Zn6Cu2Pd [P-62m]; DFT (r2SCAN); 4d-projected electron count per Pd site in the occupied bands 9.6; palladium 4d band centre (filled states only, Fermi level at zero) -3.51 eV; 3d-projected electron count per Cu site in the occupied bands 9.8; copper 3d band centre (filled states only, Fermi level at zero) -3.39 eV; 3d-projected electron count per Zn site in the occupied bands 10; zinc 3d band centre (filled states only, Fermi level at zero) -7.81 eV
CuRhMg4 [I422]; DFT (r2SCAN); average volume of magnesium atoms by Bader partitioning 8.3 Å^3; average volume of rhodium atoms by Bader partitioning 45.1 Å^3; average volume of copper atoms by Bader partitioning 29.1 Å^3
CsYMo2O8 [P2/c], electrons; HSE06+SOC; maximum PF/τ at 300 K 7.0 ×10¹⁰ W/(m K² s); maximum PF/τ at 600 K 12 ×10¹⁰ W/(m K² s); maximum PF/τ at 900 K 14 ×10¹⁰ W/(m K² s)
Ta2Se8I [I422]; r²SCAN+rVV10 (remark: metallic, and in good metals electrons carry most of the heat); B/G 2.57; vl 2.60 km/s; vt 1.32 km/s; average speed of sound 1.48 km/s; Debye characteristic temperature 147 K; amorphous limit of the lattice thermal conductivity 0.33 W m⁻¹ K⁻¹
PbSr4Se5 [I4/m]; r²SCAN shifted to the HSE06 gap+SOC; refractive index n (λ → ∞) 2.51; electronic dielectric constant 6.30; optical constant n at 589 nm 3.10; long-wavelength birefringence 0.226; optical birefringence at 589 nm 1.209; threshold energy for direct absorption of 1 per micrometer 2.26 eV
Ir2NiMn [I-4m2]; DFT (r2SCAN); EFG asymmetry (Mn) 0.00; nickel electric field gradient (Vzz) -0.10 ×10²¹ V/m²; EFG asymmetry (Ni) 0.00
C8H20Br4N2Pb [P21/c]; r²SCAN+rVV10; hole DOS mass mdh 1.1 m0; hole effective density of states (Nv) at 300 K 2.9e+19 cm⁻³; valence-band separation Ev1 − Ev2 0.66 eV
Zn5Sr [P6/mmm]; r²SCAN-L; atomic volume 18.5 A^3/atom; vs expt.: Zn5Sr (Pnma): volume = 19.59 Å³/atom (diffraction)
KNbS2 [P63/mmc], Nb vacancy, in the growth that favours it most; r²SCAN with HSE06 band edges (remark: further charges may be stable); ΔEf(q = +1) with the Fermi energy at the VBM 4.58 eV; ΔEf(q = 0) with the Fermi energy at the VBM 4.37 eV; ΔEf(q = -1) with the Fermi energy at the VBM 4.60 eV; ΔEf(q = -2) with the Fermi energy at the VBM 5.51 eV; ΔEf(q = -3) with the Fermi energy at the VBM 6.97 eV
InSbO4 [P21/c]; DFT (r2SCAN); ∂Eg/∂p 54.9 meV/GPa; theoretical derivative of the band gap with respect to ln V -9.72 eV; theoretical hydrostatic deformation potential of the lowest direct gap (dE/d ln V) -9.72 eV; bulk modulus B 177 GPa
BaMoO6Se [P21/c], interstitial oxygen; r²SCAN with HSE06 band edges; number of unpaired electrons in the +2 charge state 0.00; number of unpaired electrons in the +1 charge state 1; number of unpaired electrons in the 0 charge state 0.00; number of unpaired electrons in the -2 charge state 0.00
GeSiS4 [I-4], dysprosium dopant on a germanium site, in the growth that favours it most; r²SCAN with HSE06 band edges (remark: further charges may be stable); ΔEf(q = +3) with the Fermi energy at the VBM -0.14 eV; ΔEf(q = +2) with the Fermi energy at the VBM 1.11 eV; ΔEf(q = +1) with the Fermi energy at the VBM 2.02 eV; ΔEf(q = 0) with the Fermi energy at the VBM 2.70 eV; ΔEf(q = -1) with the Fermi energy at the VBM 3.61 eV
Sn4NiCa3 [Pmmn]; DFT (r2SCAN); unscreened Drude ħω_p 2.95 eV; unscreened plasma energy (minimum over polarisation directions) 2.58 eV; first (lowest) plasmon energy 12.62 eV; solar absorptance of an opaque sample 45 %; visible light transmittance of a 10 nm film 27 %; width of the hyperbolic region 0.00 eV
SnCdCl6 [R-3], on the lattice of CdRhCl6; hybrid DFT (HSE06); photon energy at which the absorption coefficient reaches 10 μm⁻¹ 4.250 eV; optical reflectance for 589 nm light 11.33 %; optical constant n at 589 nm 2.015; imaginary part of the refractive index at 589 nm 0.000; optical constant n at 193 nm 2.316; imaginary part of the refractive index at 193 nm 0.450
monoclinic ZrO2 [P21/c], strontium–strontium defect pair (Sr_Zr–Sr_Zr); hybrid DFT (HSE06) (remark: the host may rearrange around Sr_Zr–Sr_Zr(-2)); metastable (-/2-) level relative to the valence band maximum 1.13 eV; metastable (-/2-) level's depth below the conduction band minimum 4.08 eV; metastable (2-/3-) level relative to the valence band maximum 2.58 eV; metastable (2-/3-) level's depth below the conduction band minimum 2.63 eV
AgSbS2 [Pnma]; r²SCAN+rVV10; energy above the convex hull 16 meV/atom; crystal binding energy relative to isolated atoms 3.27 eV atom⁻¹; density ρ 5.25 g/cc; formation enthalpy with spin-orbit coupling -0.238 eV atom⁻¹; vs expt.: AgSbS2 (miargyrite, C2/c): density = 5.26 g/cm³; AgSbS2 (phase not stated): formation enthalpy = -103 kJ/mol (298 K, EMF)
ZnIrNi2B [P4/mmm]; DFT (r2SCAN); ΔHf -0.18 eV atom⁻¹
Zn5Y6Si [Cmmm]; DFT (r2SCAN); Y 4d contribution to N(EF) in states per eV per Y atom 1.28; Zn 3d contribution to N(EF) in states per eV per Zn atom 0.021; Si 3p contribution to N(EF) in states per eV per Si atom 0.20
WRh2Pt [Ama2]; DFT (r2SCAN); mean atoms-in-molecules (AIM) charge on W 1.22 e; mean atoms-in-molecules (AIM) charge on Rh -0.29 e; mean atoms-in-molecules (AIM) charge on Pt -0.65 e
MgC2O4·2H2O [Fddd]; hybrid DFT (HSE06); electronic dielectric constant 2.22; real part of the refractive index 1.49; birefringence Δn 0.189; below-bandgap Fresnel reflectance 0.039; electronic polarizability volume 8.70 Å³ per formula unit
Cu7Si [Fm-3m]; DFT (r2SCAN); ħω_ph at 50% of cumulative ρ(77 K) 17 meV
vacancy-ordered double perovskite Cs2TeBr6, +0.75% uniaxial strain along [001]; MGGAC; theoretical band gap 2.70 eV; vs expt.: unstrained Cs2TeBr6 (Fm-3m): optical gap = 2.68 eV (powder, UV-visible absorption)
YBaBS4 [P21/m]; DFT (r2SCAN) (remark: elastically unstable); stiffness coefficient c44 29.5 GPa; stiffness coefficient c55 27.5 GPa; stiffness coefficient c66 -9.3 GPa; stiffness coefficient c15 -23.1 GPa; stiffness coefficient c25 0.9 GPa; stiffness coefficient c35 0.4 GPa
Ba2Ga6O11 [Pnnm], Cl on O's site, site 4g at 0.06 0.3 0; r²SCAN with HSE06 band edges (remark: further charges may be stable); no-phonon line energy for hole trapping by the defect in charge state -1 3.96 eV; lattice reorganization energy λ (h⁺ capture, initial q = -1) 1.11 eV; ⟨ħω⟩ (h⁺ capture, initial q = -1) 56 meV; HR factor S, lower limit (h⁺ capture, charge state -1) 19.8; classical barrier height Eb for nonradiative h⁺ capture at q = -1 1.83 eV; peak emission energy Eem for hole capture at charge -1 (if radiative) 2.85 eV